First-principles data

Q: What does DFT-r2SCAN give for Ca2MoN3 [C2/c]?
A: The volume per atom is 14.5 Å³/atom.

Q: What does DFT-r2SCAN give for Ti2NbV2B6 [Cmmm]?
A: The volume per atom is 9.6 Å³/atom.

Task: estimate the r²SCAN+rVV10 result for BiAuSc2O6 [Cm].
Answer: volume per atom 12.5 Å³/atom

Task: estimate the DFT-HSE06 result for Rb2PbF2I4 [I4/mmm].
Answer: volume per atom 39.6 Å³/atom

Experimentally, C9H20Br5N (I-4) has a volume of 11.64 Å³/atom (123 K, diffraction).
Task: estimate the r²SCAN+rVV10 result for C9H20Br5N [I-4].
Answer: volume per atom 11.4 Å³/atom

Task: estimate the DFT-r2SCAN result for La3Rh2Ga3 [C2/m].
Answer: volume per atom 23.6 Å³/atom

Task: estimate the DFT-r2SCAN result for Zr5Os4Ag [P4/mmm].
Answer: volume per atom 18.1 Å³/atom

Q: What does DFT-r2SCAN give for HfSn3O8 [Pmmm]?
A: The volume per atom is 12.2 Å³/atom.